Crystal, Symmetry, Case, Functional, Calculated energy gap [eV], experiment
tetragonal AlInMgSe4, "I-4, No. 82", -, r2SCAN+rVV10, 2.4, -
orthorhombic CsB3O5 (cesium triborate), "P2_12_12_1, No. 19", -, HSE06+D3, 7.3, optical gap = 7.42 eV (absorption edge)
orthorhombic LiSi2N3, "Cmc2_1, No. 36", -, DD-r2SCANH, 7.6, band gap = 6.4 eV (powder)
cubic CoCr3, "Pm-3n, No. 223", -, r2SCAN meta-GGA, 0.0, -
Y2Mn2Si2C, C2/m, -, r2SCAN meta-GGA, 0.0, -
hexagonal Zn3Pt2Ce, "P6/mmm, No. 191", "under biaxial strain of -3% in the (0001) plane, other dimensions fixed", r2SCAN meta-GGA, 0.0, -
trigonal barium disilicide, -, pressure: 2 GPa, r2SCAN meta-GGA, 0.0, BaSi2 (Pnma) at ambient pressure: band gap = 1.24 eV (diffuse reflectance)
hexagonal Pd3Ta, "P6_3/mmc, No. 194", -, optB88-vdW, 0.0, -
CsCoCrF6, C2/m, -, HSE06 hybrid DFT, 3.7, -
monoclinic AlNiCl6, "C2/m, No. 12", +1.5% (100) biaxial strain, HSE06 hybrid DFT, 0.9, -
rhombohedral Y2TeSe, "R3m, No. 160", uniaxial strain ε = +0.75% along [11-20], HSE12s, 0.0, -
trigonal RuNiKCl6, "P312, No. 149", -, r2SCAN+U+rVV10, 0.6, -
orthorhombic AgVO8I2, "Pccn, No. 56", structure relaxed at the r²SCAN level, PBE0, 3.5, -
monoclinic Mg2NaKSi4O10F2, "C2/m, No. 12", -, r2SCAN meta-GGA, 6.2, -
KRbGeI4, Cmcm, -, HSE06 hybrid DFT, 1.4, -
Li8Fe4O11, P1, -, HSE06 hybrid DFT, 2.2, -
monoclinic Ga2TeS2, "Cc, No. 9", -, HSE06 hybrid DFT, 1.4, -
monoclinic HBO2 (metaboric acid), "P2_1, No. 4", -, r2SCAN meta-GGA, 7.5, -
trigonal AlBN2, "P3m1, No. 156", [11-20]–[1-100] shear strain: +6.75%, HSEsol, 5.1, -
cubic Mo2VTa, "Fm-3m, No. 225", -, r2SCAN meta-GGA, 0.0, -
rhombohedral PaCe3Na3S8, "R-3m, No. 166", -, HSE06 hybrid DFT, 1.6, -
rhombohedral RuNp3Rb2O12, "R-3m, No. 166", -, HSE06 hybrid DFT, 1.4, -
monoclinic Mg2OCN2, "C2/m, No. 12", -, r2SCAN+rVV10, 4.1, -
orthorhombic Cu2GeS3 (copper germanium sulfide), "Imm2, No. 44", uniaxial strain ε = -0.75% along [010], r2SCAN meta-GGA, 0.0, unstrained Cu2GeS3 (Cc): band gap = 1.59 eV (exciton photoluminescence)
rhombohedral PuYTe2, "R-3m, No. 166", -, HSE06 hybrid DFT, 0.0, -
Pd3Au4Al4, Immm, -, r2SCAN meta-GGA, 0.0, -
Y2NiTe, R3m, -, HSE06 hybrid DFT, 0.0, -
tetragonal RhPt2Ge, "P4/mmm, No. 123", -, r2SCAN meta-GGA, 0.0, -
NiAs-type BaO, P63/mmc, -, r2SCAN meta-GGA, 2.9, "BaO (rocksalt, Fm-3m): band gap = 4.0 eV"
tetragonal W2Ce3N6, "I4/mmm, No. 139", -, HSE06 hybrid DFT, 0.0, -
orthorhombic PtRu, "Pmmn, No. 59", -, r2SCAN meta-GGA, 0.0, -
orthorhombic CuLaBaSe3, "Pnma, No. 62", -, DD-r2SCANH with spin-orbit coupling, 2.2, -